DFT results

- Pd-Zn compound Pd₃Zn (space group Pm-3m): DFT (r2SCAN) DOS near EF (about ±0.2 eV) 0.987 states/eV per atom, ⟨vF⟩ 3.717 10⁵ m/s
- SrCoP2O7 (space group P21/c): r²SCAN+U shortest P–O distance 1.51 Å, shortest Co–O distance 1.99 Å, shortest Sr–O distance 2.51 Å
- calcium gallium arsenide Ca₃GaAs₃ (space group Pnma), 300 K: DFT (r2SCAN) median mean free path of heat carriers 14 nm, median group velocity of heat-carrying phonons 2.2 km/s, median lifetime of the phonons responsible for heat conduction 6.3 ps
- cesium silver tin sulfide Cs₂Ag₂SnS₄ (space group P4₂/mcm): r²SCAN+rVV10 energy above the hull (EAH) 57 meV/atom, atomisation energy per atom 3.40 eV atom⁻¹, crystallographic density Dx 4.60 g/cm^3, spin-orbit-corrected formation energy per atom -0.772 eV atom⁻¹ [experiment: Cs2Ag2SnS4 (orthorhombic): density 4.796 g/cm³ (calculated from X-ray cell)]
- CuPd(110) on a palladium silicide (11−21) substrate: r²SCAN+rVV10 ideal work of separation (W_sep) 3.38 J/m2, W_adh (upper limit 2 × metal surface energy) 3.38 J/m2, Young contact angle θY 43 deg, vertical distance across the interface 1.64 Å
- CaFeIrC2 (space group Cm): DFT (r2SCAN) DOS at EF with SOC 0.23 per eV per atom, cohesive energy with SOC 5.51 eV atom⁻¹
- C₂₀H₁₆Br₂ (space group P-1): HSE06+D3 mean atomic volume 10.7 A^3/atom [experiment: volume 10.60 Å³/atom (133 K, diffraction)]
- Pr₃WO₆(BO₃) (space group P6₃): DFT (r2SCAN) largest thickness-shear coupling k² 3.1 %, maximum e31,f of a clamped film 0.35 C/m², maximum energy harvesting figure of merit 0.95 GPa
- Fe-Pd-Au compound FePd₄Au₅ (space group C2/m): DFT (r2SCAN) net magnetization 0.40 μB per atom
- Sc-Co-Ga compound ScCo₆Ga₆ (space group Immm), double counting: fixed, bands: r2scan, kelvin: 600: r²SCAN+DMFT at 600 K with a fixed double counting, paramagnetic gap in the paramagnetic DMFT spectral function 0.0 eV, maximum persistent local magnetic moment along one axis in the paramagnetic state (DMFT) 0.35 μ_B, largest single-axis instantaneous local moment from dynamical mean-field theory 1.44 μ_B
- CoPd2Zn (space group P4mm): PBEsol+DMFT maximum long-time d-shell magnetic moment in the paramagnetic phase 1.521 μ_B, largest instantaneous d-shell magnetic moment 1.795 μ_B, quasiparticle mass enhancement 6.567
- yttrium iridium oxide Y₃IrO₆ (space group R-3), (21-31) surface: DFT (r2SCAN) surface energy 1.31 J/m2
- yttrium pentaphosphate (space group C2/c): r²SCAN shifted to the HSE06 gap absorption threshold for vertical transitions at α = 1 μm⁻¹ 8.39 eV, theoretical absorption onset relative to the band gap 0.90 eV, absorption threshold for vertical transitions at α = 10 μm⁻¹ 8.69 eV, α_dir(589 nm) 0.00 per μm, theoretical maximum power conversion efficiency of a 0.5 μm thick solar cell from direct absorption 0.0 %
- UPu2N4 (space group Pbam): DFT (r2SCAN) per-atom electron population of the occupied Pu(5f) states 5.1, Pu 5f-band center vs. EF (occupied states) -1.42 eV, per-atom electron population of the occupied N(2p) states 3.7, N 2p-band center vs. EF (occupied states) -3.50 eV
- K2InH5 (space group P4/mmm): PET-OMat-S (machine-learned potential) shear modulus (VRH average) 8.37 GPa, Hill-averaged Young's modulus 21.18 GPa, second-order elastic constant C11 28.88 GPa, second-order elastic constant C12 1.47 GPa, second-order elastic constant C13 7.35 GPa, second-order elastic constant C33 53.81 GPa
- Y2TeSe (space group P4mm): DFT (r2SCAN) mean atomic volume 26.9 A^3/atom